Calculated properties

We ran PET-OMat-S (machine-learned potential) on trigonal PbGaSiH (#156) (remark: doubtful: it relaxed to a cell whose proportions differ from the given one's by over 8%) and found that its formation energy from the elements is 0.24 eV/atom. When CuGaCl4 (P-42c) is calculated with r2SCAN+D4, the mean atomic volume is 24.0 A^3/atom. In experiments on it, the volume is 24.90 Å³/atom (288 K, diffraction). We ran r2SCAN meta-GGA on rhombohedral HfSiC2 (#160) (-1.2% biaxial strain in the (0001) plane) and found that its εzz (z normal to the (0001) plane) is 0.607 %. When Li2IrTlH6 (R-3) is calculated with r2SCAN+rVV10, the formation energy from the elements is -0.31 eV/atom. We ran DFT (PBE) on trigonal Cs4Fe4O7Cl2 (#147) and found that its mean atomic volume is 24.5 A^3/atom. When rhombohedral AlBN2 (#160) is calculated with HSE03, the computed electronic band gap is 4.15 eV. When rhombohedral CeGa3B3 (#160) is calculated with MACE-MPA-0 (machine-learned potential), the softest optical mode frequency at q = 0 (negative if unstable) is -43.69 cm⁻¹. We ran r2SCAN+U+rVV10 on monoclinic Zn3Mn2F12 (#12) and found that its computed electronic band gap is 2.03 eV. When rhombohedral NiCuAl2 (#160) is calculated with DFT (PBEsol), the elastic constant C33 is 258.6 GPa, the elastic constant C44 is 59.93 GPa, the Poisson's ratio from the Hill-averaged bulk and shear moduli is 0.310, the vL (polycrystal) is 5.938 km/s, the transverse wave speed cT in a polycrystalline solid is 3.117 km/s and the Debye temperature ΘD from the average sound velocity is 440.6 K. When hexagonal Mg3In (#194) is calculated with r2SCAN meta-GGA, the mean atomic volume is 22.1 A^3/atom. When SiGe:Ga (35% Ge, N_Ga = 10^20 cm⁻³, T_growth = 500 °C) is calculated with VASP (PBEsol) (remark: an upper limit), the log10 of the compensating charge density in e/cm³ is 12. We ran MACE-MPA-0 (machine-learned potential) on a S substitutional on N (next to 2 Al and 4 Sc) in tetragonal ordered Al0.2Sc0.8N (#87) (1 in 15) and found that its substitutional energy is 0.96 eV. When orthorhombic Ca2MgPN (#46) is calculated with r2SCAN meta-GGA, the largest squared coupling factor for thickness-extensional (TE) vibration of a plate is 2.4 %, the maximum longitudinal piezoelectric charge constant is 6.8 pC/N, the piezoelectric coefficient e33 along the direction of its maximum is 0.86 C/m2, the maximum longitudinal piezoelectric voltage coefficient is 29.1 mV m/N, the piezoelectric d coefficient for hydrostatic loading is 5.2 pC/N and the max. piezoelectric d_shear over all cuts is 7.4 pC/N. When tetragonal NbMo (#123) (3 + 3 superlattice) is calculated with DFT (PBEsol), the mass density is 9.615 g cm⁻³, the nearest-neighbor distance averaged over all atoms is 2.754 Å, the length of lattice vector a is 3.185 Å, the c lattice constant is 9.645 Å, the mean Mo–neighbor distance (8 nearest neighbors) is 2.741 Å and the mean Nb–neighbor distance (8 nearest neighbors) is 2.794 Å. When hexagonal Si2O(SO4)3 (#176) is calculated with r2SCAN meta-GGA, the magnetic moment is 0.00 Bohr magnetons per atom. When monoclinic BPO4 (#7) is calculated with PBE0, the magnetic moment is 0.00 Bohr magnetons per atom.